{"formula": "trigonal PtPdTeO₆", "sg": "P3̄1c", "case": "absolute temperature 600 K", "xc": "r2SCAN", "percentage ratio of third-order to harmonic forces under classical thermal sampling": 18, "% of heat-carrying phonon scattering from 4ph processes": 7, "percentage of κ_lat carried by phonon coherences": 4}
{"formula": "tetragonal CeCsTe₄", "sg": "P4/nbm", "xc": "r2SCAN+rVV10", "mean atomic volume [Å3/atom]": 38.5}
{"formula": "monoclinic Cu₂Fr₂F₇", "sg": "C2/m", "xc": "r2SCAN", "effective electron mass in the b direction [m₀]": 6.0, "CB effective mass me* at 2° from the a* direction [m₀]": 8.2}
{"formula": "NiZnSb", "sg": "F-43m", "case": "(110) surface", "xc": "RPBE", "RPBE adsorption energy of H [eV]": -0.07}
{"formula": "monoclinic Ga₃AlLa₄", "sg": "Cm", "case": "(001) biaxial strain, ε = +1%", "xc": "CHGNet 0.3.0 (machine-learned potential)", "remark": "doubtful: it relaxed to a cell whose proportions differ from the given one's by over 8%", "lowest optical phonon frequency at Γ (imaginary shown as negative) [cm^-1]": 30.69}
{"formula": "tetragonal CuNiCo", "sg": "I4mm", "xc": "r2SCAN", "lowest optical phonon frequency at Γ (imaginary shown as negative) [cm^-1]": 162.9}
{"formula": "triclinic C₁₉H₂₁NO₃", "sg": "P1", "xc": "r2SCAN+rVV10", "mean atomic volume [Å3/atom]": 8.6, "expt.": "volume = 8.97 Å³/atom (100 K, diffraction)"}
{"formula": "tetragonal BaSrTi₂O₆(100) [perovskite (110)] on monoclinic Ga₂Se₃(010)", "xc": "r2SCAN+rVV10", "interface separation energy [J/m^2]": 0.74, "shortest interatomic distance across the interface [angstrom]": 1.90, "interfacial dipole energy [eV]": -1.43}
{"formula": "monoclinic HfCu₂Se₃", "sg": "P2₁/m", "xc": "LDA (VWN)", "calculated electronic band gap [eV]": 0.38}
{"formula": "monoclinic ZrIn₂F₆", "sg": "C2/m", "xc": "r2SCAN+rVV10", "out-of-plane distance between a layer's outermost nuclei [angstrom]": 4.24, "basal spacing of the crystal [angstrom]": 6.40, "closest interlayer contact distance [angstrom]": 3.37}
{"formula": "trigonal Mg₂SrAs₂", "sg": "P3̄m1", "case": "O_{As}, in the growth limit that most favours this defect", "xc": "r2SCAN+rVV10 with HSE06 band edges", "E_form at the VBM (q = +1) [eV]": 0.89, "E_form at the VBM (q = 0) [eV]": 2.38, "E_form at the VBM (q = -1) [eV]": 4.54}
{"formula": "monoclinic BeAs₂", "sg": "C2/c", "case": "electrons in the conduction band", "xc": "HSE06 + spin-orbit coupling", "peak τ-scaled power factor σS²/τ at room temperature under the constraint abs(S) ≥ 100 μV K⁻¹ [×10¹⁰ W/(m K² s)]": 14}
{"formula": "trigonal ZnAuPt₂Sr₂Ba₂", "sg": "P3m1", "case": "SL with (m, n) = (4, 4)", "xc": "r2SCAN+SOC", "remark": "doubtful: differences from other cells or methods may come from unequal k-meshes, smearings or other settings", "density of electronic states g(E) within roughly 0.4 eV on either side of the Fermi level [states/eV per atom]": 0.674}
{"formula": "RbK3Na2As2", "sg": "P3m1", "case": "neutral Na-on-K antisite (next to 4 As, 4 K and 3 Na), 32-atom cell, from the pure elements", "xc": "r2SCAN", "defect formation enthalpy ΔHf [eV]": 0.11}
{"formula": "tetragonal Ru₄NiSc₅", "sg": "P4/mmm", "xc": "r2SCAN", "imaginary dielectric function ε2 (interband only) at 0.5 eV": 57, "imaginary dielectric function ε2 (interband only) at 0.75 eV": 27, "imaginary dielectric function ε2 (interband only) at 1 eV": 16, "imaginary dielectric function ε2 (interband only) at 1.25 eV": 11, "imaginary dielectric function ε2 (interband only) at 1.5 eV": 9.7, "imaginary dielectric function ε2 (interband only) at 2 eV": 9.0}
{"formula": "orthorhombic AlYSr₂S₅", "sg": "Cmc2₁", "xc": "r2SCAN", "frequency of the most intense Raman mode [cm^-1]": 316, "percentage of the total Raman spectral area in the strongest line": 24, "absolute Raman scattering efficiency of the strongest line [×10⁻⁹ per cm per sr]": 180, "total Raman scattering efficiency S [×10⁻⁹ per cm per sr]": 730, "isotropic average of the electronic dielectric tensor": 4.84}
{"formula": "BaCa2Ti2H14", "sg": "I4/mmm", "case": "neutral H vacancy (2-fold site), 38-atom cell", "xc": "PBEsol", "total spin magnetic moment of the cell [μ_B]": 1, "highest spin moment of any atom [μ_B]": 0.388}
{"formula": "monoclinic Ru₂ZnSr₆O₁₂", "sg": "C2/m", "xc": "r2SCAN", "magnitude of the Ru quadrupole coupling constant [MHz]": 9.88, "position of the highest-frequency peak in the ruthenium NQR spectrum [MHz]": 2.72}
{"formula": "trigonal WTaS₂Te₂", "sg": "P3m1", "xc": "OFR2", "remark": "doubtful: the average over energy may be far from the value at the Fermi level itself, and can even change the other way", "density of electronic states g(E) within roughly 0.4 eV on either side of the Fermi level [states/eV per atom]": 0.490}
{"formula": "GaAlBi2", "sg": "P-4m2", "xc": "Meep, on r2SCAN", "wire-grid PER at 365 nm [dB]": 50.9, "WGP transmission T (λ = 365 nm) [%]": 59}
{"formula": "orthorhombic WNbTa₂B₄", "sg": "Amm2", "xc": "r2SCAN", "remark": "metallic, and in good metals electrons carry most of the heat", "ratio of bulk modulus to shear modulus": 1.39, "longitudinal speed of sound [km/s]": 6.86, "transverse wave speed cT [km/s]": 4.15, "Debye velocity [km/s]": 4.59, "Debye temperature (ΘD) [K]": 614, "minimal lattice thermal conductivity (k_min) [W m⁻¹ K⁻¹]": 1.7}
{"formula": "Pt2AgSn", "sg": "P4/mmm", "xc": "r2SCAN", "electron occupation of the 5p subshell per tin atom": 2.7, "occupied Sn 5p band centre relative to EF [eV]": -4.95}
{"formula": "orthorhombic Pt₃Fe₃Nb₂", "sg": "Pmmm", "xc": "PBEsol", "E_form [eV atom⁻¹]": -0.42}
{"formula": "tetragonal RhFe₂O₆", "sg": "P4₂/mnm", "xc": "r2SCAN+U", "Fe 3d PDOS at EF (states/eV/Fe atom)": 0.12, "Rh 4d PDOS at EF (states/eV/Rh atom)": 0.36, "O 2p PDOS at EF (states/eV/O atom)": 0.18}
{"formula": "tetragonal TiZr₂O₆", "sg": "P4₂/mnm", "xc": "r2SCAN + spin-orbit coupling", "magnitude of the valence-band spin splitting [meV]": 0.00, "k-linear spin-splitting coefficient of the valence band [eV Å]": 0.00, "conduction-electron spin splitting [meV]": 0.00, "conduction-band spin-splitting constant α [eV Å]": 0.00}
{"formula": "rhombohedral ZrCl (zirconium monochloride)", "sg": "R3̄m", "xc": "r2SCAN+rVV10", "wavelength of the reflectance dip [nm]": 440, "reflectivity at the dip wavelength [%]": 37}
{"formula": "rhombohedral CaRuO₃ (calcium ruthenium trioxide)", "sg": "R3̄", "xc": "r2SCAN", "second-order elastic constant C15 [GPa]": 6.4}
{"formula": "monoclinic SnH₄ (tin tetrahydride)", "sg": "C2/c", "case": "(311̄)-oriented surface", "xc": "r2SCAN+rVV10", "surface energy per unit area [J/m^2]": 0.09}
{"formula": "triclinic C₁₆H₁₁CdIN₂O", "sg": "P1̄", "xc": "r2SCAN+rVV10 shifted to the HSE06 gap", "calculated onset energy in excess of the band gap Eg [eV]": 0.02, "optical absorption edge at 10 μm⁻¹ (direct transitions only) [eV]": 2.46, "589 nm absorption coefficient due to k-conserving transitions [per μm]": 0.00, "η_max of an ideal 0.5 μm thick solar cell (direct transitions only) [%]": 11.8}
{"formula": "SiO₂(001) [P4₃2₁2]/defect chalcopyrite ZnAl₂Se₄(100) interface", "xc": "r2SCAN+rVV10 with HSE06 band edges", "Ev(SiO₂) - Ev(ZnAl₂Se₄) [eV]": -3.09, "Ec(SiO₂) - Ec(ZnAl₂Se₄) [eV]": 1.27}
{"formula": "trigonal MnZn₄O₅", "sg": "P3m1", "xc": "r2SCAN+U", "phonon cutoff frequency [cm^-1]": 564, "phonon band center [cm^-1]": 313, "TD derived from the average phonon frequency [K]": 601, "max. phononic bandgap width [cm^-1]": 108, "phonon zero-point energy EZP [meV atom⁻¹]": 58.3, "isochoric specific heat capacity (298 K) [J/g·K]": 0.506}
{"formula": "triclinic MoTlBr₆", "sg": "P1̄", "xc": "r2SCAN+U+rVV10", "me* [m₀]": 1.00}